DFT results

r2SCAN predicts that Zr3Pt3ZnIn2 (Amm2) has a formation energy relative to the convex hull of 4 meV per atom, a cohesive energy of 5.41 eV/atom, an electronic density of states at the Fermi level N(E_F) of 0.32 per eV per atom, an unrenormalised electronic heat capacity coefficient of 6.75 mJ/(mol K²), a theoretical density of 11.3 g/cm3 and a ΔH_f (incl. SOC) of -0.919 eV/atom. When PdTe2 (P-3m1) is measured, the Sommerfeld coefficient is 6 mJ/(mol K²) (from 0.4 to 3 K, from the normal state's heat capacity, on a single crystal). PBEsol+DMFT gives PdTe2 (P-3m1) a linear specific heat coefficient γ of 3.441 mJ/(mol K²).